First-principles data

[DFT (PBEsol)] L12 ScGa3 (Pm-3m), -0.75% biaxial strain in the (111) plane: resistivity at 300 K = 12.0 μΩ cm
[r2SCAN with independent particles and r2SCAN's gap, at long wavelengths] KGeSiH (#12): long-wave birefringence by independent particles = 0.695, long-wave refractive index by independent particles = 2.99
[DFT (r2SCAN)] HoAg2Si2 (#139): formation energy = -0.40 eV/atom
[PBEsol with the coupling to phonons] Ba2Al2GeSi (#187): Sommerfeld coefficient γ = 13.30 mJ/(mol K²)
[DFT (r2SCAN)] KNaS (#62): static dielectric constant = 7.7
[DFT (r2SCAN)] Be3Al2Si5C8 (#156), spin polarization neglected: formation energy = -0.23 eV/atom
[AM05] Ba4BiSb (#107), -3% biaxial strain in (001), no Poisson relaxation: calculated band gap = 0.00 eV
[Buckingham (force field)] titania (#62) (remark: doubtful: it relaxed to a cell whose proportions differ from the given one's by over 8%): energy relative to the anatase structure = 242.9 meV/atom
[r2SCAN+U] Li4Fe3VO8 (#1): density = 3.46 g/cm³, energy above competing phases = 53 meV/atom
[rev-vdW-DF2] lead diselenide (#140): density = 7.46 g/cm³, energy above competing phases = 37 meV/atom, states at Fermi level = 0.06 per eV per atom
[r2SCAN+rVV10] NaPb2Br5 (#140): lowest optical vibration at Γ = -38 cm⁻¹, highest vibration at Γ, with the longitudinal shift = 158 cm⁻¹
[DFT (PBEsol)] InGaN2 (#166) (remark: doubtful): static dielectric constant = 49.6
[DFT (r2SCAN)] Y3Th (#221) (remark: the magnetic order is undecided): magnetic moment = 0.14 μB/atom
[DFT (PBEsol)] Be2SiO4 (I-42d): calculated least direct gap = 5.96 eV [observed: Be2SiO4 (R-3): band gap = 8.5 eV (single crystal, 300 K, estimate from VUV reflection and luminescence excitation spectra)]
[rev-vdW-DF2] YBi2Te (#63): density = 8.36 g/cm³, energy above competing phases = 91 meV/atom, states at Fermi level = 0.38 per eV per atom
[r2SCAN+rVV10] LaAcI2Br4 (#6): density = 5.60 g/cm³, energy above competing phases = 14 meV/atom, cohesive energy = 4.27 eV/atom
[PBEsol] Ge: germanium with 2 O added and 1 Ge removed, in charge state −2, structure 96fbc1: energy from the start = -0.38 eV
[PBEsol+DMFT at 600 K with a fixed double counting, paramagnetic] V2Co10PdPt3 (#25), double counting: fixed, kelvin: 600: paramagnet's gap by DMFT = 0.0 eV, mass enhancement by DMFT = 2.1, electronic heat capacity coefficient γ by DMFT, per formula unit = 188.7 mJ/(mol K²), paramagnet's largest lasting local moment along one axis by DMFT = 1.1 μB, largest instantaneous local moment along one axis by DMFT = 1.89 μB
[DFT (PBE)] hexagonal diamond elemental silicon (#194): volume = 20.5 Å³/atom [observed: Si (Fd-3m): volume = 20.02 Å³/atom (diffraction)]
[r2SCAN+rVV10 fit to orders, Monte Carlo] α-manganese monosulfide (#225), transition: Néel: Néel temperature by the fit to orders = 207 K [observed: Néel temperature = 165 K (f.c.c., weighted mean of several measurement methods)]
[r2SCAN+rVV10] Mn4Se3S (#215): volume = 23.6 Å³/atom
[hybrid DFT (HSE06)] GeSiC2 (P-6m2): calculated smallest direct gap = 2.310 eV
[DFT (r2SCAN)] ilmenite-type magnesium metagermanate: density = 4.96 g/cm³, energy above competing phases = 9 meV/atom, cohesive energy = 5.16 eV/atom [observed: density = 4.97 g/cm³ (ilmenite)]
[DFT (PBEsol)] NaLi7Se4 (#215): longitudinal speed of sound in a polycrystal = 4.736 km/s, transverse speed of sound in a polycrystal = 2.801 km/s, elastic Debye temperature = 346.9 K